First-principles data

1. AlOHF₂ [Cc]: r²SCAN magnetic moment 0.00 μB per atom
2. RbOH·2H₂O [P4mm]: r²SCAN magnetic moment 0.00 μB per atom
3. Zr₂PdS₄ [P3̄m1]: r2SCAN+rVV10 magnetic moment 0.00 μB per atom
4. NiKRbP₂ [Cmcm]: r²SCAN magnetic moment 0.00 μB per atom
5. Ga₂Be₁₅Nb₂ [R3̄m]: r²SCAN magnetic moment 0.00 μB per atom
6. V₄Lu₃PbO₁₆ [Amm2]: r²SCAN magnetic moment 0.00 μB per atom
7. Sn₂VS₃Se₃ [P3m1], -3.6% strain along the [11̄00] axis, no transverse cell relaxation: PBE+D3(BJ) magnetic moment 0.12 μB per atom
8. Co₃B₂O₆ [R3c]: r²SCAN magnetic moment 0.00 μB per atom
9. FeCl2 [C2/m]: r2SCAN+U (remark: the magnetic order is undecided) magnetic moment 0.00 μB per atom; vs expt.: FeCl2 (R-3m): saturation moment per atom = 1.467 μB (single crystal, in a saturating field, 4.2 K, saturation magnetisation above the metamagnetic transition)
10. ScKS₂ [R3̄m]: r2SCAN+rVV10 magnetic moment 0.00 μB per atom
11. Ga₂OsHf₆ [P6̄2m]: r²SCAN magnetic moment 0.00 μB per atom
12. Rb3Ac2Ta3O12 [R3]: r²SCAN magnetic moment 0.00 μB per atom
13. AlScBa₂Te₄Se [Cmc2₁]: r2SCAN+rVV10 magnetic moment 0.00 μB per atom
14. In₂ZnPd₃Zr₂ [R3m]: r²SCAN magnetic moment 0.00 μB per atom
15. Ag₂YLa [Fm3̄m]: r²SCAN magnetic moment 0.00 μB per atom
16. InRbS₂ [I4/mcm]: r2SCAN+rVV10 magnetic moment 0.00 μB per atom
17. Zn₄Y₃BaSe₂ [R3̄m]: r²SCAN magnetic moment 0.00 μB per atom
18. Co₂LuB₂ [I4/mmm]: r²SCAN magnetic moment 0.00 μB per atom
19. TlAuAs [Cmce]: r2SCAN+rVV10 magnetic moment 0.00 μB per atom
20. RhCuK₂Cl₆ [Fm3̄m]: r2SCAN+rVV10 magnetic moment 0.00 μB per atom
21. CdPbSe₂ [P6₃mc]: r2SCAN+rVV10 magnetic moment 0.00 μB per atom
22. CrScRbF₆ [P4mm]: r2SCAN+U magnetic moment 0.00 μB per atom
23. FeWP₂ [P6₃/mmc]: r²SCAN magnetic moment 0.00 μB per atom
24. Tl₂SeO₃ [P321]: r2SCAN+rVV10 magnetic moment 0.00 μB per atom
25. Au₂SrO₂ [I4₁/amd]: r2SCAN+rVV10 magnetic moment 0.00 μB per atom
26. InY₃O [Pm3̄m]: r²SCAN magnetic moment 0.00 μB per atom
27. Be₄ZnS₅ [Cm]: HSE06 magnetic moment 0.00 μB per atom
28. PtBe3 [Pm-3n]: GGA-PBE magnetic moment 0.00 μB per atom
29. Ba3Dy4O9 [P3]: r²SCAN (remark: 4f moments left out) magnetic moment 0.00 μB per atom
30. LuPt4Al [I4/mmm]: r²SCAN magnetic moment 0.00 μB per atom
31. GaIr₂Ge [P2₁/m]: GGA-PBEsol magnetic moment 0.00 μB per atom
32. C14 Laves phase Fe₂Nb, (0001)-plane biaxial strain: -1.5%: GGA-PBE (remark: doubtful) magnetic moment 0.15 μB per atom